Simulation summary

RbBiF4 [Pmmn] was studied in r2SCAN shifted to the HSE06 gap, where its refractive index for 589 nm light polarised parallel to the a-axis equals 1.64, its real part of the refractive index for E ∥ b at 589 nm equals 1.64 and its index of refraction along c at a wavelength of 589 nm equals 1.62. As measured, unstrained Au (Fm-3m) has a resistivity of 2.3 μΩ cm (298 K). Within GGA-PBEsol, Au [Fm-3m] (+3% uniaxial strain along [110]) is found to have a resistivity ρ at 300 K of 2.5 micro-ohm cm. Sr8Fe2Ru2O13 [C2/m] (at 300 K) was studied in r2SCAN+U, where its single-grain lattice thermal conductivity κl (a axis, 100 nm grain) equals 2.6 W/m·K, its b-axis κph within one 100 nm crystallite equals 2.8 W/m·K and its grain-interior phonon thermal conductivity parallel to c at 100 nm grain size equals 2.9 W/m·K. A neutral ruthenium vacancy (next to 4 Pt and 8 Ru) in orthorhombic Ru₅Pt₃ [Cmm2] (32-atom cell, Ru-rich) was studied in GGA-PBEsol, where its formation enthalpy equals 1.67 eV. Within r²SCAN, orthorhombic Sr₂CuSn₆ [Amm2] is found to have an average Bader charge of Sr of 1.36 e, an average Bader charge of Cu of -0.43 e and an average Bader charge of Sn of -0.38 e. Within r2SCAN + SOC, C9H8AgN5O3S2 [P21] is found to have a valence-band spin splitting of 5 meV, a valence-band linear Rashba/Dresselhaus spin-splitting coefficient of 0.06 eV Å and a spin-splitting energy ΔE (CB) of 4 meV. Measurements on LiF (Fm-3m) find a formation enthalpy of -145.5 kcal/mol (293 K). rock-salt LiF was studied in r2SCAN+rVV10, where its formation energy from the elements equals -3.20 eV/atom. a MoₓW₁₋ₓSe₂ (x = 0.75)/PtTeS heterobilayer was studied in r2SCAN+rVV10, where its E_bind equals 16.5 meV/Å², its vdW gap width equals 3.35 Å and its interfacial dipole shift equals -0.226 eV. Ca3NiCu8 [R-3m] was studied in r²SCAN, where its PDOS(EF) of calcium 3d orbitals per eV per atom of Ca equals 0.39, its PDOS(EF) of nickel 3d orbitals per eV per atom of Ni equals 0.68 and its PDOS(EF) of copper 3d orbitals per eV per atom of Cu equals 0.11. rhombohedral Hf₄Ti₃CN₆ [R3m] was studied in BLYP, where its density of electronic states g(E) within roughly 0.4 eV on either side of the Fermi level equals 0.355 states/eV per atom. Within r²SCAN, orthorhombic TiV₂B₄ [Immm] is found to have a shear modulus of 252 GPa, a modulus of elasticity in tension of 580 GPa, a lateral contraction ratio ν of 0.15, a ρ of 5.22 g/cm^3, a hydrostatic bulk modulus of 276 GPa and a universal elastic anisotropy index of 0.12. trigonal NaSrInCl₆ [P3̄1c] was studied in r2SCAN+rVV10, where its absolute value of the nuclear quadrupole coupling constant of strontium equals 24.8 MHz, its highest nuclear quadrupole resonance frequency of strontium equals 4.13 MHz, its zz component of the In electric-field-gradient tensor in its principal axis system equals 0.26 ×10²¹ V/m², its quadrupole asymmetry parameter for indium equals 0.00, its absolute value of the nuclear quadrupole coupling constant of indium equals 4.85 MHz and its highest nuclear quadrupole resonance frequency of indium equals 0.808 MHz. hexagonal YFe [P6₃/mmc] was studied in r2SCAN+rVV10, where its d ln M/d ln V equals 0.73 and its hydrostatic bulk modulus equals 58.5 GPa. Within r2SCAN+rVV10, amorphous C₈₀Si₂₀ (ρ = 3.101 g/cm³) (remark: a learned potential made the glass; the glass is under strong stress) is found to have a cell pressure of 11.2 GPa. Within r²SCAN, SrCu3Si2 [C2/m] is found to have an average formation energy E_f for a vacancy set of 1.32 eV. Within r2SCAN+rVV10, orthorhombic Y₇Te₂ [Pnma] is found to have a DOS at EF of 0.56 per eV per atom. Within HSE, CB electrons in hexagonal LiErGe [P6̄2m] is found to have a maximum power factor per unit relaxation time (PF/τ) at 300 K of 3.1 ×10¹⁰ W/(m K² s), a maximum power factor per unit relaxation time (PF/τ) at 600 K of 9.4 ×10¹⁰ W/(m K² s) and a maximum power factor per unit relaxation time (PF/τ) at 900 K of 15 ×10¹⁰ W/(m K² s). Within HSE, diffusion of interstitial nickel in monoclinic Ga₂O₃ [C2/m] (β-phase, +1 charge state, unpaired electrons: 1) is found to have a barrier to migration in the [0 1 0] direction of 0.08 eV. orthorhombic RbPd₂F₅ [Imma] (at 300 K) was studied in r²SCAN, where its phonon frequency below which 50% of the heat is carried for a grain size of 100 nm equals 67 cm⁻¹ and its phonon frequency below which 90% of the heat is carried for a grain size of 100 nm equals 316 cm⁻¹. a rhombohedral Rb₅InPb₈(101̄1) slab [R3̄m] (a half layer of Rb termination above Rb and Pb, from the bulk band edges) was studied in r²SCAN, where its surface electron affinity χ equals 2.10 eV. Within r²SCAN, tetragonal Mn₈Ru [I4/mmm] is found to have an Im ε_inter at ħω = 3 eV of 19 and an Im ε_inter at ħω = 5 eV of 8.4. Ca4La2Sb3O2 [I4/mmm] was studied in r2SCAN+rVV10, where its compression modulus equals 60 GPa. a rhombohedral Zr₂VMo₃(101̄1) slab [R3̄m] (a half layer of Mo termination above Zr) was studied in r²SCAN, where its surface energy σ equals 2.86 J m⁻². rhombohedral Sr₃Au₄ [R3̄] was studied in r²SCAN, where its PDOS(EF) of strontium 4d orbitals per eV per atom of Sr equals 0.49 and its PDOS(EF) of gold 5d orbitals per eV per atom of Au equals 0.034. Sc3P2 [Pnma] was studied in r²SCAN, where its Im ε_inter at ħω = 3 eV equals 11 and its Im ε_inter at ħω = 5 eV equals 8.2. monoclinic KTl₃(SeO₃)₂ [C2/m] was studied in r²SCAN, where its computed lowest direct energy gap with spin–orbit effects equals 2.98 eV. The (211) surface of Nb [Im-3m] (ending in half a plane of Nb over Nb) was studied in r²SCAN, where its half the trace of the surface stress tensor (tensile positive) equals 2.5 N/m. monoclinic LaTa₂O₆ [C2/m] was studied in r²SCAN, where its Im ε_inter at ħω = 0.5 eV equals 0.00, its Im ε_inter at ħω = 0.75 eV equals 0.00, its Im ε_inter at ħω = 1 eV equals 0.32, its Im ε_inter at ħω = 1.25 eV equals 1.5, its Im ε_inter at ħω = 1.5 eV equals 2.6 and its Im ε_inter at ħω = 2 eV equals 0.41. In the lab, MgTe (P63mc) shows a volume of 33.00 Å³/atom (diffraction). rock-salt MgTe was studied in HSE06+D3, where its volume per atom equals 25.5 Å³ per atom. Experimentally, Na3Sb (P63/mmc) has a band gap of 1.1 eV (hexagonal, Na3As type, n-type). Within r²SCAN, Na3As-type Na₃Sb is found to have a computed direct band gap of 0.98 eV. cubic HfTiCoCu [F4̄3m] was studied in r²SCAN, where its Hf 5d PDOS per atom integrated over occupied states equals 3.3, its DOS-weighted average of E − EF over occupied Hf 5d states equals -2.48 eV, its Ti 3d PDOS per atom integrated over occupied states equals 2.9, its DOS-weighted average of E − EF over occupied Ti 3d states equals -1.88 eV, its Co 3d PDOS per atom integrated over occupied states equals 7.7 and its DOS-weighted average of E − EF over occupied Co 3d states equals -2.60 eV. hexagonal LaSF [P6₃/mmc] was studied in r²SCAN, where its me* (DOS) equals 0.51 m₀, its effective DOS Nc (T = 300 K) equals 9.2e+18 per cm³, its energy difference between the first and second conduction bands equals 1.23 eV, its hole effective mass equals 0.64 m₀, its mh* (DOS) equals 0.70 m₀ and its 300 K effective density of valence-band states NV equals 1.5e+19 per cm³.